Computed values

DFT-r2SCAN gives monoclinic Cu2PbSeS2 (space group Cc) (remark: without LO-TO splitting) a highest Γ-point phonon frequency of 288 cm^-1.

DFT-PBEsol predicts that tetragonal Nb3Ru4Ir (space group I4/mmm) (remark: without LO-TO splitting) has a highest Γ-point phonon frequency of 249 cm^-1.

PET-MAD-S 1.6 (machine-learned potential) gives rhombohedral In5N2P2As (space group R3m) (+0.8% biaxial strain in the (0001) plane) (remark: without LO-TO splitting) a highest Γ-point phonon frequency of 539 cm^-1.

DFT-r2SCAN predicts that double perovskite Ba2YSbO6 (space group Fm-3m) (remark: without LO-TO splitting) has a highest Γ-point phonon frequency of 760 cm^-1.

DFT-r2SCAN predicts that orthorhombic HfTi2Mo (space group Immm) (remark: without LO-TO splitting) has a highest Γ-point phonon frequency of 247 cm^-1.

r²SCAN+D3(BJ) predicts that tetragonal H4NBr (remark: without LO-TO splitting) has a highest Γ-point phonon frequency of 3268 cm^-1. Experimentally, H4NBr (phase II, disordered cubic (CsCl type), P-43m) has a highest zone-centre phonon of 3135 cm⁻¹ (single crystal, 300 K, F2 N-H stretch (nu3), highest Raman-active fundamental, Raman scattering).

rev-vdW-DF2 predicts that HfRuIrAl (space group F-43m) (remark: without LO-TO splitting) has a highest Γ-point phonon frequency of 281 cm^-1.

HSE06+D3 predicts that rhombohedral COS (space group R3m) (at 3 GPa) (remark: without LO-TO splitting) has a highest Γ-point phonon frequency of 2094 cm^-1. In experiments on COS (R3m), the highest zone-centre phonon is 2004 cm⁻¹ (film, 65 K, infrared transmission at normal incidence).

DFT-PBEsol gives hexagonal ordered Mg0.5Zn1.5Ni (space group P6/mmm) (remark: without LO-TO splitting) a highest Γ-point phonon frequency of 326 cm^-1.

DFT-r2SCAN gives rhombohedral Ca2ZrSnO6 (space group R3) (remark: without LO-TO splitting) a highest Γ-point phonon frequency of 759 cm^-1.

DFT-r2SCAN predicts that tetragonal LaNiSi (space group I4_1md) (remark: without LO-TO splitting) has a highest Γ-point phonon frequency of 302 cm^-1.

r²SCAN+D3(BJ)-ATM gives CsK4CuO2Se (space group P4/mmm) (+1.5% uniaxial strain along [001]) (remark: without LO-TO splitting) a highest Γ-point phonon frequency of 631 cm^-1.

DFT-PBEsol gives monoclinic BaAu2SiTe3Se (space group Cm) (remark: without LO-TO splitting) a highest Γ-point phonon frequency of 376 cm^-1.

DFT-PBEsol gives monoclinic Co2Fe3 (space group C2/m) (+1.2% biaxial strain in the (001) plane) (remark: without LO-TO splitting) a highest Γ-point phonon frequency of 292 cm^-1.

DFT-r2SCAN predicts that tetragonal AgCuIn2S4 (space group I-42m) (remark: without LO-TO splitting) has a highest Γ-point phonon frequency of 325 cm^-1.

DFT-PBEsol predicts that orthorhombic InAl2B2N5 (space group Imm2) (+3% uniaxial strain along [001]) (remark: without LO-TO splitting) has a highest Γ-point phonon frequency of 940 cm^-1.